* Na3Ba2CaP2Bi [Amm2]: r2SCAN+D4 atomic volume 28.7 Å³ per atom
* InAl4N5 [Imm2], neutral antisite In on the Al sublattice (site 1 of 2), 50-atom host supercell: hybrid DFT (HSE06) avg. 1NN radial relaxation around the defect (+ outward, − inward) 0.205 Å, displacement d_max of the most displaced host atom 0.218 Å
* Mg2Pd2InGa [Pmc21]: DFT (r2SCAN) zz component of the In electric-field-gradient tensor in its principal axis system -4.14 ×10²¹ V/m², In-site field-gradient asymmetry parameter 0.42, In NQCC (absolute value) 77.3 MHz, highest ν_NQR(In) 12.7 MHz, zz component of the Ga electric-field-gradient tensor in its principal axis system 4.64 ×10²¹ V/m², Ga-site field-gradient asymmetry parameter 0.89
* BaNbCuAs2 [I-4m2]: MACE-MPA-0 (machine-learned potential) c44 34.23 GPa, ν (Hill average) 0.295, polycrystalline longitudinal sound velocity 4.267 km/s, isotropic aggregate V_S 2.302 km/s, Debye temperature (elastic) 269.6 K
* SrAu4Zn2Al [R-3m]: DFT (r2SCAN) atomic volume 19.6 Å³ per atom
* Hf2TiSe6 [C2/m]: hybrid DFT (HSE06) computed bandgap 0.68 eV
* wurtzite magnesium telluride [P63mc], under biaxial strain of +1.5% in the (0001) plane: DFT-PBEsol atomic volume 33.9 Å³ per atom; vs experiment: unstrained MgTe (P63mc): volume 33.00 Å³/atom (diffraction)
* Cd2(SO4)(OH)2 [C2/c], Cd interstitial: r2SCAN with HSE06 band edges (remark: further charges may be stable) (2+/0) thermodynamic transition level above the valence band edge 3.50 eV, (2+/0) thermodynamic transition level below the conduction band edge 1.07 eV
* HgZn5S4Te2 [R3], +1.5% shear strain between [11-20] and [0001]: Stillinger-Weber (force field) lowest Γ-point phonon frequency excluding acoustic modes (imaginary reported as negative) 72.73 1/cm
* amorphous Ge30Se70: r2SCAN with HSE06's shift (remark: a learned potential made the glass) n (λ = 1550 nm) 2.399
* Li17Ag3Sn6 [P31m]: DFT (r2SCAN) per-atom electron population of the occupied Ag(4d) states 9.8, DOS-weighted average of E − E_F over occupied Ag 4d states -4.89 eV, per-atom electron population of the occupied Sn(5s) states 1.6, DOS-weighted average of E − E_F over occupied Sn 5s states -7.02 eV, per-atom electron population of the occupied Sn(5p) states 3.9, DOS-weighted average of E − E_F over occupied Sn 5p states -1.49 eV
* (10-10)-oriented BaMg6Ag4 surface [P-6m2], outermost layer 2 Mg, subsurface Ag and, on the other side, outermost layer Ba, subsurface Mg: DFT (r2SCAN) average surface formation energy 0.70 J/m^2, average tensile surface stress (τ_11 + τ_22)/2 1.0 N/m
* Nb5Ga3 [I4/mcm]: DFT (r2SCAN) formation energy from the elements -0.40 eV per atom; vs experiment: formation enthalpy -212 kJ/mol (powder, high-temperature direct synthesis calorimetry)
* Mg4PtSn3 [P4/mmm]: DFT (r2SCAN) average Bader volume of Mg 7.1 Å3, average Bader volume of Pt 32.1 Å3, average Bader volume of Sn 36.8 Å3
* TiO2 (100) [P42/mnm] grown on CaO2 (001): r2SCAN+rVV10 work of separation W_sep 0.509 J/m^2, shortest nearest-neighbor distance across the interface 1.94 Å, interface dipole 1.20 eV
* YScIrZn [F-43m]: DFT (r2SCAN) imaginary dielectric function ε_2 (interband only) at 0.5 eV 45, imaginary dielectric function ε_2 (interband only) at 0.75 eV 43, imaginary dielectric function ε_2 (interband only) at 1 eV 30, imaginary dielectric function ε_2 (interband only) at 1.25 eV 18, imaginary dielectric function ε_2 (interband only) at 1.5 eV 8.9, imaginary dielectric function ε_2 (interband only) at 2 eV 8.2
* In3BAs2Sb2 [Cm], (010) surface, 10.5 Å film: r2SCAN+D4 (remark: doubtful: it includes the strain energy of another functional's geometry) specific surface energy 0.54 J/m^2
* Gd3Sc5O12 [Ia-3d], 300 K: DFT (r2SCAN) phonon thermal conductivity of the isotopically pure crystal 2.5 W/(m·K), C_V per unit volume 2.45 MJ/(m³ K), heat-capacity-weighted anharmonic linewidth-to-frequency ratio in percent 3.8, cubic anharmonic force as a percentage of the harmonic force at classical thermal displacements 15
* Fe2VO4 (vanadium ferrite) [C2/m]: r2SCAN+U per-atom electron population of the occupied Fe(3d) states 6.0, barycentre of the filled part of the Fe 3d band referenced to the valence band edge E_v -5.03 eV, per-atom electron population of the occupied V(3d) states 3.1, barycentre of the filled part of the V 3d band referenced to the valence band edge E_v -2.73 eV, per-atom electron population of the occupied O(2p) states 5.1, barycentre of the filled part of the O 2p band referenced to the valence band edge E_v -4.68 eV
* CsTi3F9 [C2/m]: hybrid DFT (HSE06) highest Ti on-site moment magnitude within atom-centered spheres 0.99 Bohr magnetons
* Fe6CoPt12 [R-3]: DFT (r2SCAN) mean Bader charge on iron atoms 0.87 e, mean Bader charge on cobalt atoms 0.71 e, mean Bader charge on platinum atoms -0.49 e
* CaLaIn6 [P4/mmm]: DFT (r2SCAN) L* (CIELAB colour) 91, CIELAB a* (+ red, − green) -2, CIELAB b* 4, CIELAB chroma C* 4
* AgAu5Ge [P4/mmm]: DFT (r2SCAN) imaginary dielectric function ε_2 (interband only) at 3 eV 7.5, imaginary dielectric function ε_2 (interband only) at 5 eV 4.5
* Cs2H4AsP [Imm2]: RPA@r2SCAN formation energy referenced to the Amm2 phases of CsH2As and CsH2P 3.132 meV atom⁻¹
* (211)-oriented Y2Co2O7 surface [Fd-3m]: DFT (r2SCAN) (remark: may be polar) specific surface energy 1.61 J/m^2
* CuAuS [Cmcm]: DFT (r2SCAN) stiffness coefficient c11 135 GPa, stiffness coefficient c12 54.7 GPa, stiffness coefficient c13 42.5 GPa, stiffness coefficient c22 85.1 GPa, stiffness coefficient c23 68.4 GPa, stiffness coefficient c33 77.3 GPa
* Ba2PdH4 [I4/mmm]: LAK harmonic average of the effective mass of holes over crystal directions 1.880 m0
* MgLaZn2In [I-4m2]: DFT (r2SCAN) atomic volume 22.5 Å³ per atom
* Sm2Fe17H3 [R-3m]: DFT (r2SCAN) average Bader volume of Sm 17.2 Å3, average Bader volume of Fe 13.0 Å3, average Bader volume of H 4.7 Å3
* Hg9Cd9Zn2Te4S16 [P2]: r2SCAN+rVV10 crystallographic density D_x 6.28 g/cm3, formation energy ΔE_cp relative to the most competing phases 47 meV atom⁻¹, cohesive energy 2.53 eV per atom
* NiMoF6 [R-3]: r2SCAN+U NN Mo–F separation 1.97 Å, NN Ni–F separation 2.00 Å
* MnFeGe [Pmmn], Co-for-Fe substitution, on 1 of 8 sublattice sites: PET-OMat-S (machine-learned potential) substitution energy E_sub 0.09 eV